First-principles data

AgTeO3 (P21/c) by r2SCAN shifted to the HSE06 gap -> a-axis refractive index at 589 nm 2.09, index of refraction along c at a wavelength of 589 nm 2.20, refractive index along the b axis at 589 nm 2.21
NiV2S4 (Fd-3m, cubic) by r2SCAN -> shortest Ni–S bond length 2.18 Å, shortest V–S bond length 2.41 Å
Dy3NiGaS7 (P63, hexagonal), T = 300 K by r2SCAN -> a-axis lattice thermal conductivity of a single 100 nm grain 1.0 W/m·K, κL along b in a single 100 nm grain 1.0 W/m·K, κL ∥ c (within one 100 nm grain) 1.7 W/m·K
CuIn5 (P4/mmm) by r2SCAN -> volume-normalised absorption cross-section of a small spherical particle in water over 400–700 nm 4.3 μm²/μm³, volume-normalised absorption cross-section of a small spherical particle in water over 700–1350 nm 1.2 μm²/μm³
V3Zn4 (P6/mmm, hexagonal) by LDA -> average volume per atom 13.2 A^3/atom
V4O5F7 (P1, triclinic) by HSE06 -> calculated direct gap Eg^dir 3.05 eV
Mn3N2 (manganese(II) nitride) (R-3c, rhombohedral) by r2SCAN -> maximum local spin magnetic moment μ_spin within a sphere 3.35 μB; vs experiment: Mn3N2 (I4/mmm): ordered moment = 3.4 μB (for Mn, 11 K, neutron powder diffraction)
Fe10BeSi6 (P-31m, trigonal) by r2SCAN -> calculated E_gap 0.00 eV
CsFeBP2O8(OH) (P21/c, monoclinic) by r2SCAN+U -> bulk-to-shear modulus ratio 1.52, longitudinal sound velocity 4.94 km s⁻¹, transverse wave speed cT 2.92 km s⁻¹, average sound velocity 3.24 km s⁻¹, ΘD 410 K, minimal lattice thermal conductivity (k_min) 1.1 W/m·K
MgAl2S4 (magnesium thioaluminate) (Pnma, orthorhombic) by r2SCAN -> maximum polar LO phonon wavenumber 541 cm-1
Y2PSe (Cmcm, orthorhombic) by r2SCAN -> lattice parameter a 4.002 Å, b-axis lattice constant 6.924 Å, c 13.67 Å, volumetric mass density 5.047 g/cm^3, average nearest-neighbor distance 2.821 Å, average distance from Se to its 6 nearest neighbors 2.986 Å
scheelite scandium vanadate, holes by HSE06 + spin-orbit coupling -> Seebeck coefficient at 300 K and a carrier concentration of 1e+18 cm⁻³ 738 μV/K, Seebeck coefficient at 300 K and a carrier concentration of 1e+19 cm⁻³ 540 μV/K, Seebeck coefficient at 300 K and a carrier concentration of 1e+20 cm⁻³ 343 μV/K, Seebeck coefficient at 300 K and a carrier concentration of 1e+21 cm⁻³ 158 μV/K
Y5S7 (C2/m), Br substituting for S (site 2 of 4), 1 in 21 by PBEsol -> substitutional energy 0.80 eV
YZn3N3 (P63/mmc, hexagonal), oxygen at the nitrogen position (ON), crystallographic site 4f, x/a = 1/3, y/b = 2/3, z/c = 0.08 by r2SCAN with HSE06 band edges -> (+/0) level relative to the valence band maximum 1.84 eV, (+/0) level's depth below the conduction band minimum 0.01 eV
Co4ZnAl5 (P4/mmm) by r2SCAN -> real part of the dielectric constant at a wavelength of 633 nm 1.2, Im(ε) at 633 nm 19
KH2PO2 (potassium hypophosphite) (C2/c, monoclinic) by r2SCAN -> O NQCC (absolute value) 4.49 MHz, max. NQR freq. (O) 1.34 MHz
Imma BaPbO3(121) on Fm-3m BaF2(110) by r2SCAN+rVV10 -> work of separation (WoS) 0.636 J m-2, closest atomic contact across the interface 2.59 Å, interface dipole Δ 1.75 eV
RhSbS3 (Pnma, orthorhombic), rhodium self-interstitial (Rh_i) by r2SCAN with HSE06 band edges (remark: further charges may be stable) -> E_ZPL (hole capture, initial charge +1) 0.65 eV, dFC (hole capture, initial charge state +1) 0.16 eV, emission maximum assuming radiative hole capture by a center of charge +1 0.49 eV, 300 K emission peak width (FWHM) for capture of a VBM hole by the +1 charge state 0.22 eV
Cs3K(NO3)2 (P-3m1, trigonal) by r2SCAN -> antiferromagnetic transition temperature 11 K, T_ord (mean field) 18 K, Weiss temperature θW -17 K, energy width of the spin-wave spectrum 9.2 meV, maximum magnon velocity 4.1 km s⁻¹, lowest spin-wave speed c_min 2.7 km s⁻¹
Ca3Al2Sb4 (C2/c, monoclinic) by r2SCAN+rVV10 -> density of states effective mass for electrons 0.89 m₀, effective conduction band density of states (300 K) 2.1e+19 cm⁻³, energy difference between the first and second conduction bands 0.03 eV, effective hole mass 0.26 m₀, hole DOS effective mass 0.28 m₀, effective density of states for holes at T = 300 K 3.8e+18 cm⁻³
cubic strontium titanate (Pm-3m, cubic), (100) surface, half a plane of TiO2 termination above SrO by r2SCAN -> shift of the outer Ti atoms toward the vacuum, relative to the slab midplane -0.11 Å
interface between Hf0.7Ta0.3O2.15 and Ge by r2SCAN (remark: a learned potential made the glass; this method failed its lab check) -> insulator density 8.324 g/cm^3, ε∞ of the gate dielectric 4.123
ScVO3 (Pnma), +1% uniaxial strain along [010] by Hartree-Fock -> total magnetic moment per atom 0.40 μB per atom
Ca4SiS2 (Cmcm, orthorhombic), (011) surface by r2SCAN -> surface energy 0.56 J m-2